DFT results

compound; space group; system; method; remark; result; experiment
Ag6V2O5(AsO4)2; C2/c; -; r²SCAN; -; "single-axis rms displacement u_rms (Ag, 298 K) 0.163 Å; single-axis rms displacement u_rms (V, 298 K) 0.103 Å; single-axis rms displacement u_rms (As, 298 K) 0.100 Å; single-axis rms displacement u_rms (O, 298 K) 0.128 Å"; -
ordered Ti0.25Hf0.25Zr0.5; P4/mmm; -; HSE; without LO-TO splitting; maximum zone-center phonon frequency (no LO-TO splitting) 167 cm-1; -
Au1 Na1 O4 Pt1; Imma; -; r²SCAN; -; "closest Pt–O contact distance 2.01 Å; closest Au–O contact distance 2.06 Å; closest Na–O contact distance 2.22 Å"; -
C12H13NO4S; P-1; -; r2SCAN+rVV10 shifted to the HSE06 gap; -; "threshold energy for direct absorption of 1 per micrometer 4.39 eV; theoretical excess of the optical onset over the energy gap 0.12 eV; threshold energy for direct absorption of 10 per micrometer 4.41 eV; α_direct at λ = 589 nm 0.00 per μm; ideal solar cell efficiency η (thickness L = 0.5 μm, direct absorption) 0.0 %"; -
Pb1 Sn1 Te2; -; (11-20)-oriented film, about 9 Å thick ({110} on the underlying cubic axes), with S for the outermost Te; HSE; -; valence band maximum below the vacuum level 4.64 eV; -
Ga2 Ni1 Zr1; Cmcm; -; r²SCAN; -; "ε_2 at 3 eV excluding the intraband (Drude) term 17; ε_2 at 5 eV excluding the intraband (Drude) term 13"; -
Co2 Cu1 Ni4; R-3m; -; r2SCAN+SOC; -; spin-only magnetisation 1.02 T; -
guanajuatite (Bi2Se3); -; native selenium interstitial (Se(i)), in the growth that favours it most; r2SCAN+rVV10 with HSE06 band edges; further charges may be stable; midgap formation energy 1.10 eV; -
Ba4 Cu2 O9 Sm2; P-4n2; -; r²SCAN; -; mass per unit volume 6.81 g/cc; -
Nd1 S6 Y3; P2_1/m; -; r²SCAN; -; "mean force-constant self-term for Nd 114 N/m; mean force-constant self-term for Y 136 N/m; mean force-constant self-term for S 107 N/m"; -
Ba2 Cu1 Zn1; P4/mmm; -; GGA-PBEsol; -; "lowest optical phonon frequency at Γ (imaginary shown as negative) 49.78 cm-1; phonon-limited basal-plane resistivity at 300 K 52.44 μΩ·cm; ρ_c (phonon-limited, 300 K) 50.62 μΩ·cm; total EPC strength λ 1.093; electron MFP at 300 K 2.339 nm"; -
wurtz-stannite AgCd2GaS4; -; S(2p3/2) photoemission peak; HSE; -; E_B referred to the valence-band maximum (VBM) 160.34 eV; -
Hf3 In1 Rh4; R-3m; neutral rhodium monovacancy (VRh) (8-fold site), 32-atom cell, from the pure elements; r2SCAN+SOC; doubtful: it includes the strain energy of another functional's geometry; defect formation energy 1.52 eV; -
Ba2 Ga7 Si1; P-4m2; -; r²SCAN; -; "plasma frequency 5.01 eV; root-mean-square Fermi velocity 9.37 ×10⁵ m/s; figure of merit ρ_0λ 19.5 ×10⁻¹⁶ Ω m²; lowest plasma frequency ω_p 1.81 eV; plasma frequency along the direction where it is highest 6.00 eV; resistivity scaling figure of merit ρλ for the best axis 13.9 ×10⁻¹⁶ Ω m²"; -
Cu3(SeO3)2F2; C2/m; -; r2SCAN+rVV10 and HSE06; -; "frequency of the strongest IR mode 749 cm-1; I_IR of the strongest band 1204 km/mol; sum of infrared (IR) band intensities 5568 km/mol; ω_LO,max 872 cm-1"; -
Fe1 Ge1 V2; Ama2; (100) facet, VFeGe termination above V and, on the other side, V termination above VFeGe; r²SCAN; -; "average surface energy 2.19 J/m²; mean direction-averaged surface stress (tensile positive) 1.3 N/m"; -
C1 In1 Ti1 V1; P6_3mc; -; HSE; -; theoretical band gap 0.00 eV; -
BaSrTiF6; P21; -; r2SCAN+U; -; average volume per atom 16.2 A^3/atom; -
Ga2 Pt2 Zn1; P-3m1; -; WC; -; average volume per atom 16.2 A^3/atom; -
orthorhombic perovskite CaZrO3; -; -; r²SCAN; -; compression modulus 163 GPa; bulk modulus 154 GPa (high-pressure diffraction)
FeTiF6; P-1; at 300 K; r2SCAN+U; -; "lattice heat conductivity 2.8 W/(m·K); phonon thermal conductivity of the isotopically pure crystal 2.8 W/(m·K); lattice thermal conductivity κ_L for 100 nm grains 2.6 W/(m·K); thermal diffusivity of the lattice 1.1 mm²/s; constant-volume heat capacity 2.57 MJ/(m³ K); heat-capacity-weighted anharmonic linewidth-to-frequency ratio in percent 4.9"; -
CoTeO4; P2/m; -; r2SCAN+U+rVV10; -; "rms displacement of O along the a axis at 298 K 0.110 Å; rms vibrational amplitude of O in the b direction at 298 K 0.075 Å; u_rms of O along c at 298 K 0.082 Å"; -
Br6 Cl2 Ga2 Mn1; C2/m; -; r2SCAN+U+rVV10; -; "Bader volume averaged over Mn sites 12.1 Å3; Bader volume averaged over Ga sites 12.2 Å3; Bader volume averaged over Br sites 38.0 Å3; Bader volume averaged over Cl sites 31.4 Å3"; -
Cu1 Li2 Sb1; F-43m; at 300 K; r²SCAN; -; "median MFP of heat-carrying phonons 11 nm; v_median of heat-carrying phonons 2.2 km s⁻¹; median phonon lifetime (heat-carrying modes) 5.6 ps"; -